Q: What does r2SCAN+U give for KCoF6 [R-3m]?
A: The mean atomic volume is 13.7 Å3/atom.

Q: What does GGA-PBEsol give for Ni3In4Sn [P4mm] (+0.75% uniaxial strain along [110])?
A: The mean atomic volume is 17.8 Å3/atom.

Q: What does r²SCAN give for ScHf6TaGe16 [No. 5]?
A: The mean atomic volume is 17.6 Å3/atom.

Q: What does r²SCAN give for AmBrF [P4/nmm]?
A: The mean atomic volume is 21.7 Å3/atom.

Q: What does GFN1-xTB (tight binding) give for InGa6As7 [R3m]?
A: The mean atomic volume is 24.2 Å3/atom.

Q: What does GGA-PBEsol give for Li2SiTe3 [No. 157]?
A: The mean atomic volume is 27.9 Å3/atom.

Q: What does r²SCAN give for BiVO4 [No. 5]?
A: The mean atomic volume is 13.0 Å3/atom.
As measured, BiVO4 (Pbcn) has a volume of 13.51 Å³/atom (diffraction).

Q: What does r²SCAN give for InGaSiF6 [No. 156]?
A: The mean atomic volume is 15.4 Å3/atom.

Q: What does r2SCAN+rVV10 give for ordered K1.5Na0.5Po [No. 72]?
A: The mean atomic volume is 40.2 Å3/atom.

Task: estimate the r²SCAN result for YHg2Ga2 [No. 139].
Answer: mean atomic volume 21.8 Å3/atom

Task: estimate the MACE-MPA-0 (machine-learned potential) result for CuAu5In2 [No. 25] (+1% biaxial strain in the (010) plane).
Answer: mean atomic volume 18.4 Å3/atom

Q: What does HSE give for Ag2Al3 [No. 164]?
A: The mean atomic volume is 17.9 Å3/atom.

Task: estimate the TPSS result for Pt2CuAl [No. 123].
Answer: mean atomic volume 13.9 Å3/atom

Q: What does GGA-PBEsol give for CrAu2 [No. 139] (+2.4% uniaxial strain along [001])?
A: The mean atomic volume is 16.3 Å3/atom.

Task: estimate the r2SCAN+rVV10 result for C10H6CoN6NaO8 [No. 2].
Answer: mean atomic volume 10.3 Å3/atom
In experiments on it, the volume is 10.81 Å³/atom (293 K, diffraction).

Q: What does r2SCAN+U+rVV10 give for LiMn5Cl12 [No. 12]?
A: The mean atomic volume is 22.3 Å3/atom.